Computed values

## tetragonal MoC in I41md, tetragonal
r2SCAN, quasi-harmonic to first order, at constant pressure, with the electrons' part, if any results
constant-pressure heat capacity C_p at room temperature computed with the r2SCAN functional: 35.6 J/(mol K)
experimental value: MoC (phase not stated): heat capacity 30.9 J/(mol K) (298.15 K)

## tetragonal La8NiRh5 in I-4, tetragonal
r2SCAN, quasi-harmonic to first order, at constant pressure, with the electrons' part, if any results
constant-pressure heat capacity C_p at room temperature computed with the r2SCAN functional: 354 J/(mol K)

## orthorhombic Cu3Si in Pmmn, orthorhombic
r2SCAN, quasi-harmonic to first order, at constant pressure, with the electrons' part, if any results
constant-pressure heat capacity C_p at room temperature computed with the r2SCAN functional: 97.2 J/(mol K)

## monoclinic AlNbO4
r2SCAN, quasi-harmonic to first order, at constant pressure, with the electrons' part, if any results
constant-pressure heat capacity C_p at room temperature computed with the r2SCAN functional: 105.6 J/(mol K)
experimental value: heat capacity 98.88 J/(mol K) (polycrystal, 273 K, DSC)

## Sr2RhC2 in P-3m1
r2SCAN, quasi-harmonic to first order, at constant pressure, with the electrons' part, if any results
constant-pressure heat capacity C_p at room temperature computed with the r2SCAN functional: 106.5 J/(mol K)

## trigonal Be3PoTe2 in P3m1, trigonal
r2SCAN+rVV10, quasi-harmonic to first order, at constant pressure, with the electrons' part, if any results
constant-pressure heat capacity C_p at room temperature computed with the r2SCAN functional: 126.6 J/(mol K)

## orthorhombic LiMn2Te3 in Imm2, orthorhombic
r2SCAN, quasi-harmonic to first order, at constant pressure, with the electrons' part, if any results
constant-pressure heat capacity C_p at room temperature computed with the r2SCAN functional: 144.6 J/(mol K)

## orthorhombic MgTi4N5 in Immm, orthorhombic
r2SCAN+rVV10, quasi-harmonic to first order, at constant pressure, with the electrons' part, if any results
constant-pressure heat capacity C_p at room temperature computed with the r2SCAN functional: 187 J/(mol K)

## cubic Ca4Bi3 in I-43d, cubic
r2SCAN+rVV10, quasi-harmonic to first order, at constant pressure, with the electrons' part, if any results
constant-pressure heat capacity C_p at room temperature computed with the r2SCAN functional: 177.1 J/(mol K)

## RuTe2 in Pa-3
r2SCAN, quasi-harmonic to first order, at constant pressure, with the electrons' part, if any results
constant-pressure heat capacity C_p at room temperature computed with the r2SCAN functional: 71.7 J/(mol K)
experimental value: heat capacity 72.42 J/(mol K) (powder, 298.15 K, adiabatic calorimetry)

## orthorhombic BaGd2O4 in Pnma, orthorhombic
r2SCAN, quasi-harmonic to first order, at constant pressure, with the electrons' part, if any results
constant-pressure heat capacity C_p at room temperature computed with the r2SCAN functional: 154.0 J/(mol K)

## tetragonal BeZn2GeP2Se2 in P-4m2, tetragonal
r2SCAN, quasi-harmonic to first order, at constant pressure, with the electrons' part, if any results
constant-pressure heat capacity C_p at room temperature computed with the r2SCAN functional: 176.8 J/(mol K)

## trigonal CaZrNi2As2 in P-3m1, trigonal
r2SCAN, quasi-harmonic to first order, at constant pressure, with the electrons' part, if any results
constant-pressure heat capacity C_p at room temperature computed with the r2SCAN functional: 144.6 J/(mol K)

## Ca2Ni3O8 in C2/m
r2SCAN, quasi-harmonic to first order, at constant pressure, with the electrons' part, if any results
constant-pressure heat capacity C_p at room temperature computed with the r2SCAN functional: 234 J/(mol K)

## triclinic AlVO4 in P-1, triclinic
r2SCAN, quasi-harmonic to first order, at constant pressure, with the electrons' part, if any results
constant-pressure heat capacity C_p at room temperature computed with the r2SCAN functional: 102.0 J/(mol K)

## hexagonal Mn4Sb3As in P-6m2, hexagonal
r2SCAN, quasi-harmonic to first order, at constant pressure, with the electrons' part, if any results
constant-pressure heat capacity C_p at room temperature computed with the r2SCAN functional: 199.2 J/(mol K)

## orthorhombic perovskite GdGaO3
r2SCAN, quasi-harmonic to first order, at constant pressure, with the electrons' part, if any results
constant-pressure heat capacity C_p at room temperature computed with the r2SCAN functional: 100.5 J/(mol K)

## Y4TlS2 in Cmcm
r2SCAN, quasi-harmonic to first order, at constant pressure, with the electrons' part, if any results
constant-pressure heat capacity C_p at room temperature computed with the r2SCAN functional: 169.4 J/(mol K)

## monoclinic Ni7Ir3 in C2/m, monoclinic
r2SCAN, quasi-harmonic to first order, at constant pressure, with the electrons' part, if any results
constant-pressure heat capacity C_p at room temperature computed with the r2SCAN functional: 246 J/(mol K)

## rhombohedral NiGaSn in R-3m, rhombohedral
r2SCAN, quasi-harmonic to first order, at constant pressure, with the electrons' part, if any results
constant-pressure heat capacity C_p at room temperature computed with the r2SCAN functional: 74.1 J/(mol K)

## WGeAs in C2/m
r2SCAN, quasi-harmonic to first order, at constant pressure, with the electrons' part, if any results
constant-pressure heat capacity C_p at room temperature computed with the r2SCAN functional: 70.5 J/(mol K)

## tetragonal BaCuSn3 in I4mm, tetragonal
r2SCAN+rVV10, quasi-harmonic to first order, at constant pressure, with the electrons' part, if any results
constant-pressure heat capacity C_p at room temperature computed with the r2SCAN functional: 126.0 J/(mol K)

## orthorhombic Mo2GaB2 in Pmmn, orthorhombic
r2SCAN, quasi-harmonic to first order, at constant pressure, with the electrons' part, if any results
constant-pressure heat capacity C_p at room temperature computed with the r2SCAN functional: 99.5 J/(mol K)

## orthorhombic NaC4 in Immm, orthorhombic
r2SCAN+rVV10, quasi-harmonic to first order, at constant pressure, with the electrons' part, if any results
constant-pressure heat capacity C_p at room temperature computed with the r2SCAN functional: 63.0 J/(mol K)